Values from experiment

- Sc2GaB2Rh5 (P4/mbm, 20 atoms per cell, diffraction): cell volume (lab-measured) 261.1 Å³, or 13.06 Å³ per atom
- USbTe (tetragonal P4/nmm, P4/nmm, Z = 2, quoted experimental lattice constant): cell volume (lab-measured) 169.2 Å³, or 28.20 Å³ per atom
- Na3AlS3 (P21/c, 56 atoms per cell, diffraction): cell volume (lab-measured) 1245 Å³, or 22.22 Å³ per atom
- Ti3Sn (D0_19, P63/mmc, 8 atoms per cell): cell volume (lab-measured) 144.6 Å³, or 18.07 Å³ per atom
- HgAl2Se4 (spinel, Fd-3m, 56 atoms per cell, metastable high-pressure phase): cell volume (lab-measured) 1253 Å³, or 22.37 Å³ per atom
- TmAgTe2 (low-temperature tetragonal, P-421m, 8 atoms per cell, powder XRD): cell volume (lab-measured) 227.6 Å³, or 28.45 Å³ per atom
- NaWO3 (perovskite, Pm-3m, 5 atoms per cell, cubic or pseudocubic cell): cell volume (lab-measured) 56.62 Å³, or 11.32 Å³ per atom
- Fe4N (Pm-3m, Z = 1, powder): cell volume (lab-measured) 54.44 Å³, or 10.89 Å³ per atom